r2SCAN+rVV10 gives monoclinic potassium cadmium oxide K2Cd2O3 (P21/c) a mean atomic volume of 18 A^3/atom. Experiment gives K2Cd2O3 (P21/c) a volume of 18.24 Å³/atom (diffraction).
r2SCAN+U fit to orders predicts that β-CoCsO2 (transition: Néel) has a Curie-Weiss temperature from energy mapping of -837 K, a width of the magnon spectrum from mapping the energies of magnetic orders onto a spin model of 154 meV and a spin-wave speed c from a spin model fitted to the energies of magnetic orderings of 55.4 km s⁻¹.
HSE predicts that trigonal AgSbTe2 (P3m1) has a calculated energy gap of 0.7 eV. As measured, AgSbTe2 (alloy, Fm-3m) has a band gap of 0.3 eV (optical reflectance).
r²SCAN predicts that hexagonal lanthanum telluride LaTe (P63/mmc) has an electrical resistivity at 300 K of 41 μΩ-cm. In the lab, LaTe (NaCl type, Fm-3m) shows a resistivity of 50 μΩ cm.
GGA-PBEsol gives tetragonal Li2CN2 (I4/mmm) (external pressure of 9 GPa) a mean atomic volume of 10 A^3/atom. Experiment gives Li2CN2 (I4/mmm) at ambient pressure a volume of 11.78 Å³/atom (diffraction).
PET-OMat-S+D3(BJ) (machine-learned potential) gives zinc blende InP (F-43m) (+2% uniaxial deformation along [111]) a frequency of the lowest Γ-point optical mode (negative values denote imaginary frequencies) of 290.1 1/cm.
r2SCAN+rVV10 gives Rb2AgVSe4 (Fddd) a mean atomic volume of 30 A^3/atom. Experimentally, Rb2AgVSe4 (Fddd) has a volume of 30.71 Å³/atom (diffraction).
GGA-PBE gives tetragonal cesium nickel gold oxide Cs4NiAu2O2 (I4/mmm) a mean atomic volume of 37 A^3/atom.
r²SCAN gives B1 TiC a bulk modulus of 263 GPa. Experiment gives it a bulk modulus of 242.2 GPa (rock-salt).
r2SCAN+U gives tetragonal Tc2RuCrSr4O12 (P4/m) a mean atomic volume of 12 A^3/atom.
GGA-PBEsol gives cubic lanthanum yttrium sulfide La3YS4 (Pm-3m) an electronic DOS in a window of about ±0.4 eV centered on the Fermi energy of 0.512 states/eV per atom, a G_Hill of 44.54 GPa, a modulus of elasticity (Hill average) of 115.2 GPa, a max. Γ phonon freq. (computed cell) of 284.4 1/cm, a mixing enthalpy with respect to Fm-3m LaS and Fm-3m YS of 33.05 meV per atom and a Poisson's ratio (Voigt–Reuss–Hill average) of 0.293.
GGA-PBE gives orthorhombic Gd-Ni compound Gd3Ni2 (Pnma) a density of 8.26 g/cc, an E_compound − E_competing phases of 80 meV per atom, a cohesive energy (E_coh) of 4.37 eV atom⁻¹ and a density of states at the Fermi level of 0.94 per eV per atom.
LDA predicts that orthorhombic IrSbS (Pmn21) (remark: doubtful) has an ε(0) of 21.
r2SCAN+rVV10 gives monoclinic SnBa2CsS4Cl (P21/c) an ε(0) of 10.
r2SCAN+rVV10 predicts that tetragonal ordered CsBa0.5Sr0.5Bi (P4/nmm) has a magnetization M of 0.0 μ_B/atom.
GGA-PBEsol predicts that rock salt ScAs has a lattice parameter a of 5.411 Å, a density of 5.027 g/cc and an average nearest-neighbor distance ⟨dNN⟩ of 2.705 Å. Experiment gives ScAs (Fm-3m) a = 5.49 Å (rock-salt).
a calculation of effective masses (r2SCAN on HSE06's structure, without spin-orbit coupling) predicts that rutile TiO2 (P42/mnm) has a direction-averaged hole mass of 2.16 m₀, an electron density-of-states effective mass of 2.508 m₀, a minimum directional electron effective mass of 0.95 m₀, a heaviest principal electron mass of 1.14 m₀, an energy of the next band above the CBM at the same k-point, relative to the CBM of 0.35 eV and a hole density-of-states effective mass of 2.405 m₀. In experiments on TiO2 (anatase, I41/amd), the hole mass is 0.8 m_e and the electron mass is 1 m_e (smallest effective mass, slightly oxygen-deficient).
r²SCAN predicts that triclinic W2Sr3O8F2 (P-1) has a mean atomic volume of 15 A^3/atom.
r2SCAN with the coupling to phonons gives tetragonal Nb-Co-Zn compound Nb4CoZn (P4/mcc) a γ (r2SCAN) of 19.81 mJ/(mol K²).
r²SCAN predicts that Ba2GaGe3 (P-6m2) has a solar-weighted absorptance of a planar surface of 51 %, a Q_LSP (−ε′/ε″) at 800 nm of 0.22, an optical reflectance for 800 nm light of 51 % and a T_vis (daylight, 10 nm thick film) of 34 %.
r²SCAN predicts that monoclinic BaBe2P2O8 (C2/c) has a magnetization M of 0.0 μ_B/atom.
r²SCAN gives B2 MgAu (Pm-3m) (-2.4% uniaxial strain along [001]) an electronic DOS in a window of about ±0.2 eV centered on the Fermi energy of 0.263 states/eV per atom, a mean Fermi velocity ⟨vF⟩ of 13.73 10⁵ m/s, a free-carrier plasma energy averaged over all directions of 9.009 eV, an intraband plasma energy for polarisation parallel to the basal plane of 9.031 eV, a ħω_p,c of 8.964 eV and a (ρλ)_avg over directions of 8.766 10⁻¹⁶ Ω m².
full matrix elements in PBEsol, on HSE06's bands predicts that rhombohedral potassium thallium fluoride K3TlF4 (R3m) (carriers: electrons) has an electron mobility calculated with full electron–phonon matrix elements of 2 cm²/Vs.
an independent-particle absorption spectrum (r2SCAN, shifted to HSE06's gap) gives monoclinic TaOI2 (C2/m) (remark: by direct transitions alone, 0.53 eV above the indirect gap) a photon energy at which the absorption coefficient reaches 1 μm⁻¹ of 2.20 eV.